Computed values

Calculations on NiFeN [No. 123] with r2SCAN + spin-orbit coupling yield a MAE/V of -3.29 MJ/m³, a MCA energy of -0.60 meV per magnetic atom and a spin magnetization μ₀M of 1.15 T. Calculations on Tl2MnCl4 [P21/m] with r2SCAN + spin-orbit coupling yield a MAE/V of 0.014 MJ/m³ and a MCA energy of 0.017 meV per magnetic atom. With r2SCAN + spin-orbit coupling, we obtain for FePt3 [No. 59] a MAE/V of 2.61 MJ/m³, a MCA energy of 0.96 meV per magnetic atom, a magnetocrystalline anisotropy field μ₀H_A of 7.3 T, a κ (magnetic hardness) of 2.02, an upper limit of the energy product of 161 kJ/m³ and a spin magnetization μ₀M of 0.90 T. As measured, Fe0.25Pt0.75 (alloy, Fm-3m) has a saturation moment per atom of 0.94 μB (4.2 K, magnetization). As measured, FePt3 (chemically disordered, Fm-3m) has a magnetic anisotropy constant of 0.006 MJ/m³ (film, uniaxial Ku, disordered by ion irradiation). With r2SCAN + spin-orbit coupling, we obtain for CaOs2O6 [No. 162] a MAE/V of 43.2 MJ/m³ and a MCA energy of 16 meV per magnetic atom. Calculations on CrMnNi4Sn2 [No. 166] with r2SCAN + spin-orbit coupling yield a MAE/V of 0.059 MJ/m³, a MCA energy of 0.020 meV per magnetic atom, a magnetocrystalline anisotropy field μ₀H_A of 0.17 T, a κ (magnetic hardness) of 0.30, an upper limit of the energy product of 97 kJ/m³ and a spin magnetization μ₀M of 0.90 T. With r2SCAN + spin-orbit coupling, we obtain for CuMnSnSe4 [No. 74] a MAE/V of 0.61 MJ/m³, a MCA energy of 0.60 meV per magnetic atom, a magnetocrystalline anisotropy field μ₀H_A of 5.3 T, a κ (magnetic hardness) of 3.01, an upper limit of the energy product of 17 kJ/m³ and a spin magnetization μ₀M of 0.29 T. With r2SCAN + spin-orbit coupling, we obtain for CaFe2B6 [Immm] a MAE/V of 0.42 MJ/m³ and a MCA energy of 0.10 meV per magnetic atom. Calculations on CsVSbI6 [P312] with r2SCAN + spin-orbit coupling yield a MAE/V of 0.040 MJ/m³ and a MCA energy of 0.11 meV per magnetic atom. Calculations on Na6MnBr6Cl2 [Fm-3m] with r2SCAN + spin-orbit coupling yield a MAE/V of -0.0045 MJ/m³ and a MCA energy of -0.011 meV per magnetic atom. Calculations on CrPd9Sn2 [No. 123] with r2SCAN + spin-orbit coupling yield a MAE/V of 0.54 MJ/m³ and a MCA energy of 0.63 meV per magnetic atom. Calculations on K2BrF8 [No. 12] with r2SCAN + spin-orbit coupling yield a MAE/V of 0.015 MJ/m³, a MCA energy of 0.0094 meV per magnetic atom and a spin magnetization μ₀M of 0.06 T. Calculations on TaV4Ru5 [P4/mmm] with r2SCAN + spin-orbit coupling yield a MAE/V of 0.060 MJ/m³, a MCA energy of 0.026 meV per magnetic atom and a spin magnetization μ₀M of 0.13 T. Calculations on Fe3Pt4Cu2 [C2/m] with r2SCAN + spin-orbit coupling yield a MAE/V of 0.41 MJ/m³, a MCA energy of 0.10 meV per magnetic atom, a magnetocrystalline anisotropy field μ₀H_A of 1.0 T, a κ (magnetic hardness) of 0.69, an upper limit of the energy product of 213 kJ/m³ and a spin magnetization μ₀M of 1.03 T. Calculations on Ni15RhAl4 [No. 123] with r2SCAN + spin-orbit coupling yield a MAE/V of -0.15 MJ/m³, a MCA energy of -0.035 meV per magnetic atom and a spin magnetization μ₀M of 0.37 T. With r2SCAN + spin-orbit coupling, we obtain for La2Ni5Pt5 [Pmmm] a MAE/V of 0.22 MJ/m³, a MCA energy of 0.056 meV per magnetic atom and a spin magnetization μ₀M of 0.19 T.